Simulation summary

the barium strontium platinum hydride BaSrPtH6 (Pbam, orthorhombic) was studied in r2SCAN meta-GGA, where its net magnetic moment μ equals 0.0 μ_B/atom.

the cobalt rhodium oxide CoRhO4 (P2/m, monoclinic) was studied in r2SCAN meta-GGA, where its net magnetic moment μ equals 0.3 μ_B/atom.

Within GGA-PBE, the lead tungsten oxide Pb3WO6 (R3, rhombohedral) is found to have a net magnetic moment μ of 0.0 μ_B/atom.

the Ba-Cd-Pb compound BaCd2Pb2 (I4/mmm, tetragonal) was studied in r²SCAN+rVV10, where its net magnetic moment μ equals 0.0 μ_B/atom.

Li4Pb2Si3O12 (R-3c) was studied in r2SCAN meta-GGA, where its net magnetic moment μ equals 0.0 μ_B/atom.

Within r2SCAN meta-GGA, Li3Y3P4 (R-3m) is found to have a net magnetic moment μ of 0.0 μ_B/atom.

Within GGA-PBEsol, Pd2PtH2 (R3m) is found to have a net magnetic moment μ of 0.0 μ_B/atom.

Within r2SCAN meta-GGA, TlP2N3F2 (Fdd2) is found to have a net magnetic moment μ of 0.0 μ_B/atom.

the magnesium beryllium nitride MgBe2N2 (P-3m1, trigonal) was studied in HSE06+D3, where its net magnetic moment μ equals 0.0 μ_B/atom.

MgRhAs (P63/mmc) was studied in r2SCAN meta-GGA, where its net magnetic moment μ equals 0.0 μ_B/atom.

the copper indium gallium sulfide Cu2InGaS4 (I-42m, tetragonal) was studied in r2SCAN meta-GGA, where its net magnetic moment μ equals 0.0 μ_B/atom.

TaNb2SiB (Cmcm, orthorhombic) was studied in GGA-PBE, where its net magnetic moment μ equals 0.0 μ_B/atom.

Within r2SCAN meta-GGA, GeTaN3 (C2/m, monoclinic) is found to have a net magnetic moment μ of 0.0 μ_B/atom.

Na3SeF (Pm-3m, cubic) was studied in r²SCAN+rVV10, where its net magnetic moment μ equals 0.0 μ_B/atom.

Bi3SBr3 (C2/m, monoclinic) was studied in r²SCAN+rVV10, where its net magnetic moment μ equals 0.0 μ_B/atom.

CaUF5 (P212121) was studied in r2SCAN meta-GGA (remark: the magnetic order is undecided), where its net magnetic moment μ equals 0.4 μ_B/atom.

Within HSEsol, K2SbBrCl5 (P-1, triclinic) is found to have a net magnetic moment μ of 0.0 μ_B/atom.

Within GGA-PBEsol, CaCu4Al (Cmmm) is found to have a net magnetic moment μ of 0.0 μ_B/atom.

Cu4AsO8 (R3m, rhombohedral) was studied in r2SCAN meta-GGA, where its net magnetic moment μ equals 0.0 μ_B/atom.

Within r2SCAN meta-GGA, the gadolinium thorium oxide Gd2Th3O9 (P-3m1, trigonal) is found to have a net magnetic moment μ of 0.0 μ_B/atom.

Os2WAl (Fm-3m) was studied in r2SCAN meta-GGA, where its net magnetic moment μ equals 0.0 μ_B/atom.

Experiment gives NaFeO2 (R-3m) a saturation moment per atom of 1.25 μB (in a saturating field, pulsed-field magnetization to 25 T). Within r2SCAN meta-GGA, beta-NaFeO2 is found to have a net magnetic moment μ of 0.0 μ_B/atom.

Within r2SCAN meta-GGA, the zirconium cobalt boride ZrCo3B2 (R-3m, rhombohedral) is found to have a net magnetic moment μ of 0.0 μ_B/atom.

Be2ReO3(CN)3 (R3, rhombohedral) was studied in r2SCAN meta-GGA, where its net magnetic moment μ equals 0.0 μ_B/atom.

Within r²SCAN+U+rVV10, MnI2 (Pnma) is found to have a net magnetic moment μ of 0.0 μ_B/atom.

UAl3C3 (P63/mmc) was studied in r2SCAN meta-GGA (remark: the magnetic order is undecided), where its net magnetic moment μ equals 0.4 μ_B/atom.

LiGd6ZnAl2 (Cmm2) was studied in GGA-PBE, where its net magnetic moment μ equals 4.8 μ_B/atom.

Within GGA-PBE, the cesium thallium chromium selenide Cs3Tl3Cr2Se6 (P-62m, hexagonal) is found to have a net magnetic moment μ of 0.0 μ_B/atom.

Na4H(OH)3 (P1, triclinic) was studied in r²SCAN+rVV10, where its net magnetic moment μ equals 0.0 μ_B/atom.

Nb2B3Br15 (P3, trigonal) was studied in r²SCAN+D4 (remark: the magnetic order is undecided), where its net magnetic moment μ equals 0.1 μ_B/atom.

Within GGA-PBE, the Ca-Au-Al compound CaAu2Al (P6_3/mmc, hexagonal) is found to have a net magnetic moment μ of 0.0 μ_B/atom.

the thallium magnesium hafnium sulfide Tl2MgHfS4 (I-42m, tetragonal) was studied in r²SCAN+rVV10, where its net magnetic moment μ equals 0.0 μ_B/atom.